DFT results

1. YFeAl (No. 62): DFT (r2SCAN) shear modulus 42 GPa, Young's modulus 107 GPa
2. Tb2O3 (C2/m): DFT (r2SCAN) shear modulus 68.4 GPa, Young's modulus 179 GPa, Poisson ratio 0.31, density 8.70 g/cm³, hydrostatic bulk modulus 153 GPa, universal anisotropy index 0.89; vs measured: density = 8.561 g/cm³ (monoclinic), bulk modulus = 133 GPa (powder, synchrotron XRD)
3. Cr₃Pt (No. 223): DFT (r2SCAN) shear modulus 94 GPa, Young's modulus 224 GPa
4. Ba₇Ga₄As₉ (No. 59): r2SCAN+rVV10 shear modulus 22.2 GPa, Young's modulus 56.9 GPa, Poisson ratio 0.28, density 5.42 g/cm³, hydrostatic bulk modulus 42.5 GPa, universal anisotropy index 0.63; vs measured: density = 5.4 g/cm³ (orthorhombic, single crystal, calculated from X-ray cell)
5. MgPdCuSn (No. 216): DFT (r2SCAN) shear modulus 33.5 GPa, Young's modulus 91.1 GPa, Poisson ratio 0.36, density 7.96 g/cm³, hydrostatic bulk modulus 109 GPa, universal anisotropy index 4.5
6. Sc₅S₆ (No. 12): DFT (r2SCAN) shear modulus 60 GPa, Young's modulus 146 GPa
7. CaLa₂Se₃ (No. 164): r2SCAN+rVV10 shear modulus 36.0 GPa, Young's modulus 91.3 GPa, Poisson ratio 0.27, density 5.60 g/cm³, hydrostatic bulk modulus 65.6 GPa, universal anisotropy index 1.7
8. MgPd₄Ag₃ (No. 139): DFT (r2SCAN) shear modulus 38.6 GPa, Young's modulus 105 GPa, Poisson ratio 0.37, density 10.1 g/cm³, hydrostatic bulk modulus 130 GPa, universal anisotropy index 3.9
9. Ag₂MgGeTe₄ (No. 121): r2SCAN+rVV10 shear modulus 13.1 GPa, Young's modulus 35.8 GPa, Poisson ratio 0.37, density 5.43 g/cm³, hydrostatic bulk modulus 44.9 GPa, universal anisotropy index 0.83
10. C₇H₃CdNO₄ (No. 14): r2SCAN+rVV10 shear modulus 12.9 GPa, Young's modulus 33.3 GPa, Poisson ratio 0.30, density 2.78 g/cm³, hydrostatic bulk modulus 21.9 GPa, universal anisotropy index 3.2
11. Ca₂Mn₂Si₂C (No. 139): r2SCAN+rVV10 shear modulus 55.2 GPa, Young's modulus 132 GPa, Poisson ratio 0.19, density 3.53 g/cm³, hydrostatic bulk modulus 70.3 GPa, universal anisotropy index 0.36
12. La₂Pd₄P₃ (No. 119): DFT (r2SCAN) shear modulus 49.9 GPa, Young's modulus 132 GPa, Poisson ratio 0.33, density 7.77 g/cm³, hydrostatic bulk modulus 127 GPa, universal anisotropy index 0.18